[PBEsol] β-NaFeO2-type lithium gallium disulfide, temperature: 300: lattice thermal conductivity in its best direction at 300 K by the Boltzmann equation in PBEsol = 10.69 W/(m K), mean lattice thermal conductivity with one isotope of each element at 300 K by the Boltzmann equation in PBEsol = 9.71 W/(m K), share of the heat-carrying phonons' scattering that is by four-phonon collisions at 300 K by the Boltzmann equation in PBEsol = 12.6 %, free path beyond which half of the heat is carried at 300 K by the Boltzmann equation in PBEsol = 84.0 nm, lattice thermal conductivity along a at 300 K by the Boltzmann equation in PBEsol = 9.20 W/(m K), lattice thermal conductivity along b at 300 K by the Boltzmann equation in PBEsol = 8.73 W/(m K) [observed: thermal conductivity 8.44 W/(m K) (along a, 296.5 K, laser flash)]